Simulation summary

PBEsol gives ordered Mg0.5Zn0.5Ir (space group Fm-3m, cubic) an atomic volume of 13.9 A^3/atom.

PET-OMAD-S (machine-learned potential) predicts that Al2PN (space group P-4m2, tetragonal) has an atomic volume of 14.8 A^3/atom.

r2SCAN gives Ca2CuO3 (space group Pmmm, orthorhombic) an atomic volume of 12.5 A^3/atom. Experiment gives Ca2CuO3 (Immm) a volume of 12.56 Å³/atom (diffraction).

LDA gives MgZnO2 (space group P3m1) an atomic volume of 11.6 A^3/atom.

r2SCAN predicts that SrCa2Cu2N3 (space group I4/mmm, tetragonal) has an atomic volume of 16.3 A^3/atom.

r2SCAN predicts that SrRh6SiSb3 (space group P-6m2, hexagonal) has an atomic volume of 17.4 A^3/atom.

PBE predicts that cubic CsO4Cl (space group F-43m) has an atomic volume of 22.2 A^3/atom. Measurements on it find a volume of 21.01 Å³/atom (diffraction).

PET-OMAD-S (machine-learned potential) predicts that Rh3Cu (space group P-6m2) has an atomic volume of 13.1 A^3/atom.